DFT results

[r2SCAN] NiPt2Au9 [No. 12], +3% biaxial strain in the (001) plane, other dimensions held: lowest q = 0 optical phonon frequency ν_opt (minus sign if imaginary) = 33.90 cm^-1
[r2SCAN+rVV10] carbon diselenide (CSe2) [No. 136], at 2 GPa: lowest q = 0 optical phonon frequency ν_opt (minus sign if imaginary) = 51.19 cm^-1
[PET-OMat-S (machine-learned potential)] HgCd4S2Se3 [No. 160]: lowest q = 0 optical phonon frequency ν_opt (minus sign if imaginary) = 21.35 cm^-1, isotropic average of the lattice thermal conductivity tensor at 300 K = 2.285 W/m-K, κ_lat ⊥ c at 300 K = 2.498 W/m-K, Tr(κ_L)/3 at 300 K with zero isotopic mass variance = 2.310 W/m-K
[r2SCAN] Ni4SiGe [No. 74]: lowest q = 0 optical phonon frequency ν_opt (minus sign if imaginary) = 73.88 cm^-1
[PBEsol] zinc tin phosphide (ZnSnP2) [No. 115]: lowest q = 0 optical phonon frequency ν_opt (minus sign if imaginary) = 79.45 cm^-1, isotropic average of the lattice thermal conductivity tensor at 300 K = 47.32 W/m-K, κ_lat ⊥ c at 300 K = 48.93 W/m-K, phonon thermal conductivity along the c-axis at 300 K = 44.09 W/m-K, Tr(κ_L)/3 at 300 K with zero isotopic mass variance = 56.51 W/m-K; vs experiment: ZnSnP2 (I-42d): thermal conductivity 4.2 W/(m K) (polycrystal, 300 K, flash thermal diffusivity)
[PBEsol] LuInB2O6 [No. 148]: lowest q = 0 optical phonon frequency ν_opt (minus sign if imaginary) = 120.5 cm^-1, ⟨ε_∞⟩ = 3.609, isotropic average of the lattice thermal conductivity tensor at 300 K = 9.376 W/m-K, κ_lat ⊥ c at 300 K = 9.697 W/m-K, phonon thermal conductivity along the c-axis at 300 K = 8.733 W/m-K, Tr(κ_L)/3 at 300 K with zero isotopic mass variance = 9.459 W/m-K
[SevenNet-l3i5 (machine-learned potential)] BeZnCdTe3 [Cc]: lowest q = 0 optical phonon frequency ν_opt (minus sign if imaginary) = 37.63 cm^-1
[PBEsol] SrYAgSe3 [No. 63]: lowest q = 0 optical phonon frequency ν_opt (minus sign if imaginary) = 40.11 cm^-1
[PBEsol] FrAg2CuTe2 [No. 12]: lowest q = 0 optical phonon frequency ν_opt (minus sign if imaginary) = 34.10 cm^-1
[BLYP] SrCu2Te2 [No. 139], +2.4% uniaxial strain along [100], other dimensions held: lowest q = 0 optical phonon frequency ν_opt (minus sign if imaginary) = -31.65 cm^-1
[HSE06] InGa2AlSb4 [No. 111]: lowest q = 0 optical phonon frequency ν_opt (minus sign if imaginary) = 50.36 cm^-1
[PBEsol] CoPdNi2 [No. 160], -1.2% biaxial strain in the (0001) plane: lowest q = 0 optical phonon frequency ν_opt (minus sign if imaginary) = 79.59 cm^-1